r2SCAN run on RbLiP2O6 (Fdd2, #43) finished: average volume per atom = 14.4 A^3/atom [experimental value: volume = 14.33 Å³/atom (296 K, diffraction)]
r2SCAN+SOC run on Sr2PtSn6 (0001) (P-3m1, #164), 6.0 Å film (remark: doubtful) finished: density of states within about 0.2 eV of the Fermi energy = 0.615 states/eV per atom
r2SCAN run on Y2Ge2O7 (P43212), (101) surface (remark: perhaps lowered by a distortion) finished: surface formation energy = 1.22 J m-2
r2SCAN+rVV10 run on amorphous Zr–Nb–La–O (16.4 at.% Zr, 9.8 at.% Nb, 6.6 at.% La and 67.2 at.% O) (remark: a learned potential made the glass) finished: harmonic phonon specific heat at 500 K = 0.509 J/(g K), harmonic phonon specific heat at 600 K = 0.526 J/(g K)
r2SCAN shifted to the HSE06 gap run on K2CuPdF6 (I4/mmm, #139) finished: long-wavelength refractive index = 1.77, optical dielectric constant = 3.14, real part of the complex refractive index at 589 nm = 1.86, long-wavelength birefringence = 0.057, birefringence Δn at 589 nm = 0.074, V-number = 11
r2SCAN run on BaPd2GaAl2 (Cmcm, #63) finished: density of states at the Fermi energy = 0.43 per eV per atom
r2SCAN run on Ag2MnSnS4 (I-4, #82) finished: Mn–S nearest-neighbor distance = 2.41 angstrom, Sn–S nearest-neighbor distance = 2.42 angstrom, Ag–S nearest-neighbor distance = 2.55 angstrom
r2SCAN run on MnFeAl (P63/mmc) finished: shear modulus G = 90 GPa, Young's modulus (Y) = 221 GPa
HSE06 run on Ba2IrO6 (Fm-3m, #225) finished: calculated single-spin-channel band gap = 1.37 eV
r2SCAN run on SrMg2Al2N4 (Cm) finished: C11 = 231 GPa, C12 = 75.8 GPa, C13 = 96.1 GPa, C22 = 280 GPa, C23 = 77.9 GPa, C33 = 233 GPa
HSE06 run on Co3NiAl6 (Amm2), on the lattice of Ru3NiAl6 finished: calculated band-gap energy = 0.00 eV
r2SCAN with HSE06 band edges run on Mg3ZnO4 (P4/mmm, #123), O self-interstitial (O_i) (remark: further charges may be stable) finished: emission bandwidth at 300 K for hole capture by a center of charge -2 = 0.74 eV
r2SCAN+rVV10, from the Fermi surface run on Zn2SnN3 (Cmc21, #36) finished: direction-averaged plasma frequency = 2.80 eV
r2SCAN run on post-perovskite Al2O3 finished: conduction-band effective mass along a = 0.34 mₑ, c-axis electron effective mass = 0.40 mₑ, effective mass of electrons along the crystallographic b axis = 0.42 mₑ
HSE06 run on ZrRuCu2 (P4/mmm, #123) finished: density of states within about 0.2 eV of the Fermi energy = 0.146 states/eV per atom
PBEsol, harmonic run on Zn2In2O5 (R3m, #160) finished: lowest Γ-point optical phonon frequency (PBEsol, negative if imaginary) = 59 cm-1, ω_max(Γ) (PBEsol, no NAC) = 679 cm-1, PBEsol-calculated frequency of the lowest-lying cell-doubling phonon (negative for an unstable mode) = -74 cm-1, most negative phonon frequency (PBEsol, 0 if no imaginary modes) = -74 cm-1, maximum phonon frequency (PBEsol) = 722 cm-1
r2SCAN run on Rh3Zn (P4/mmm, #123), on the lattice of Cu3Zn finished: in-plane ρ0 × λ (⊥ c) = 5.710 10⁻¹⁶ Ω m², out-of-plane (c-axis) ρλ product = 8.331 10⁻¹⁶ Ω m²
HSE06 run on BaTi(AsO4)2 (C2/m, #12) finished: calculated smallest direct band-gap energy Eg,dir = 4.38 eV, calculated E_gap with SO coupling = 4.35 eV
r2SCAN+rVV10 run on U3ZrSb5 (P63/mcm), 121Sb Mössbauer spectrum finished: ⟨δ⟩ relative to InSb = 0.67 mm/s
r2SCAN run on SrCa2Ni9 (R-3m, #166) finished: magnetic polarization J = 0.21 T, electron spin polarisation at εF = -56 %
r2SCAN run on SmNiGa4 (Cmcm) finished: plasma frequency ωp = 4.64 eV, r.m.s. Fermi speed = 6.69 ×10⁵ m/s, bulk resistivity × electron mean free path = 16.6 ×10⁻¹⁶ Ω m², min. plasma freq. = 3.50 eV, max. plasma freq. = 5.31 eV, product of bulk resistivity and mean free path (ρ0λ) along the optimal axis = 13.3 ×10⁻¹⁶ Ω m²
r2SCAN run on Sr2SnO2S2 (C2/m) finished: electron Fröhlich coupling constant = 1.82, polaron binding energy E_pol (electron) = 74 meV, electron-polaron mass m_pol = 0.55 mₑ, Fröhlich coupling constant α for holes = 3.89, hole polaron stabilization energy = 162 meV, average LO phonon energy = 40 meV
r2SCAN+rVV10 run on Sm8Bi3O9 (I-4m2, #119) (remark: 4f moments left out) finished: magnetic moment per atom = 0.00 μB per atom
HSE06+D3(BJ) run on InSbSe3 (P21/m, #11) finished: average volume per atom = 25.0 A^3/atom